Computed values

[HSE06] Sc2O (P-3m1): computed E_gap = 0.0 eV
[r²SCAN] CrTaSiC3 (P3m1): computed E_gap = 0.0 eV
[G0W0 from r2SCAN, plus r2SCAN's shift by spin-orbit coupling] Cs2Ba3P4O14 (P212121), using the r²SCAN-relaxed structure: computed E_gap = 8.0 eV
[r2SCAN+U] SrMg30CoO32 (P4/mmm): computed E_gap = 3.1 eV
[r²SCAN] Cu4AgAu (F-43m): computed E_gap = 0.0 eV
[HSE06] Ce2P3N7 (C2/c): computed E_gap = 3.1 eV
[HSE06] UCl3·6H2O (P2/c): computed E_gap = 2.8 eV
[HSE06] Ag5Co (P4/mmm): computed E_gap = 0.0 eV
[optB88-vdW] Cd3InZn (Cm), with the lattice vectors of ZnInGa3: computed E_gap = 0.0 eV
[mBJ] hexagonal dilithium peroxide, -1.5% strain applied along the [11-20] axis: computed E_gap = 4.8 eV; vs experiment: unstrained LiO (P63/mmc): optical gap = 3.0 eV (powder, 295 K, UV/Vis diffuse reflectance)
[r²SCAN] V8Al9Zn14CuN32 (P1): computed E_gap = 1.5 eV
[r²SCAN] Hf2TaMoGe2 (Pmc21): computed E_gap = 0.0 eV
[AM05] NaNCO (R-3): computed E_gap = 4.9 eV
[r2SCAN+rVV10] LiSi2N3 (Cmc21): computed E_gap = 5.7 eV; vs experiment: optical gap = 6.4 eV (the energy of exciton creation, at an unstated temperature, by diffuse reflectance)
[HSE06] Mg5Cd2Te7 (R3m): computed E_gap = 2.5 eV
[HSE06] CaNbS3 (Pm-3m), on the lattice of SrNbS3: computed E_gap = 0.0 eV
[LDA] ZnInNO (Pmc21) (remark: doubtful: the gap is so narrow that the bands may be crossed or inverted): computed E_gap = 0.0 eV
[HSE06] Ca2PF (Pmmn): computed E_gap = 1.9 eV
[r2SCAN0] AlGeO3 (C2/m): computed E_gap = 7.2 eV
[HSE06] Ir2GaBiS6 (P21/m): computed E_gap = 1.6 eV
[HSE06] C3H5N4NaO6 (P21/c): computed E_gap = 4.6 eV
[HSE06] Bi2CeCs2S6 (C2/m): computed E_gap = 2.0 eV
[HSE06] SnCaS2 (P21/m): computed E_gap = 0.8 eV
[PBEsol] CoRh2 (P-3m1): computed E_gap = 0.0 eV
[SCAN] Ga3In2As4Sb (I-4m2), +2% strain applied along the [100] axis: computed E_gap = 0.0 eV
[HSE06] cubic rubidium trichloromanganate: computed E_gap = 5.5 eV
[ωB97X] potassium ytterbium selenide (P63/mmc) (remark: 4f levels left out): computed E_gap = 7.3 eV
[HSE06] FePS (P21/c): computed E_gap = 1.2 eV; vs experiment: band gap = 0.25 eV (arsenopyrite type, ceramic, thermal gap, from data above 500 K, resistivity versus temperature)
[TASK] AlScYN3 (P3m1), +2.4% uniaxial deformation along [1-100], cell otherwise fixed: computed E_gap = 1.2 eV
[HSE06] Nb3HfO6 (R-3): computed E_gap = 2.0 eV
[PBEsol] PdV2Si2 (Immm): computed E_gap = 0.0 eV
[HSEsol] PtLi2Sb (F-43m): computed E_gap = 0.0 eV